Calculated properties

formula & space group & case & theory & result & measured \\
\hline
La2Rh2Au & P2/m & - & BLYP & theoretical energy band gap 0.00 eV & - \\
ErAlTeO₆ & P3̄1c, trigonal & - & r²SCAN & V/N 11.6 A^3/atom & - \\
α-titanium & P6₃/mmc, hexagonal & - & r²SCAN & average linear thermal expansion coefficient at room temperature 7.3 ×10⁻⁶ K⁻¹; mean coefficient of linear thermal expansion from 300 to 1000 K 7.9 ×10⁻⁶ K⁻¹; mean linear CTE at room temperature (full QHA) 7.4 ×10⁻⁶ K⁻¹; electronic contribution to the thermal expansion coefficient 0.2 ×10⁻⁶ K⁻¹; Gruneisen constant at room temperature 1.10; isochoric temperature derivative of pressure at room temperature 2.5 MPa/K & linear thermal expansion coefficient 8.5 10⁻⁶/K (hexagonal), Grüneisen parameter 1.2 \\
nickel phosphorus trisulfide & C2/m, monoclinic & +3% axial strain in the [100] direction & LDA & maximum local spin moment 0.998 μB & unstrained NiPS3 (monoclinic layered honeycomb, C2/m): ordered moment 1.05 μB (for Ni, quoted from earlier experiment) \\
EuGa₂Si₂O₈ & P3̄, trigonal & absolute temperature 300 K & r²SCAN & intragrain lattice thermal conductivity along a for a grain size of 100 nm 2.3 W/mK; single-grain lattice thermal conductivity κ_l (b axis, 100 nm grain) 2.3 W/mK; lattice contribution to the thermal conductivity along c within one grain of size 100 nm 1.8 W/mK & - \\
lithium magnesium alanate & P2₁/c, monoclinic & - & r²SCAN & shortest Al–H bond length 1.60 Å; shortest Mg–H bond length 1.88 Å; shortest Li–H bond length 1.90 Å & - \\
Zr12TiAl3 & P4/mmm & - & r²SCAN & Fermi-level density of states 0.91 per eV per atom & - \\
neptunium diboride & P6/mmm, hexagonal & - & r²SCAN & V/N 11.6 A^3/atom & volume 11.49 Å³/atom (diffraction) \\
GeSiS & C2/c & - & r²SCAN+rVV10 & V/N 22.4 A^3/atom & - \\
BaCa₂MgAu₄ & R3̄m, rhombohedral & - & r²SCAN & ε_1 at 633 nm -8.7; ε_2 at 633 nm 11 & - \\
BaLa₂MgCo & P4/mmm, tetragonal & - & r²SCAN & K_0 33 GPa & - \\
YbRh₂Ge₂ & I4/mmm, tetragonal & - & r²SCAN & absorption cross section per unit volume of a small sphere in water from 400 to 700 nm 20 μm²/μm³; absorption cross section per unit volume of a small sphere in water from 700 to 1350 nm 6.2 μm²/μm³ & - \\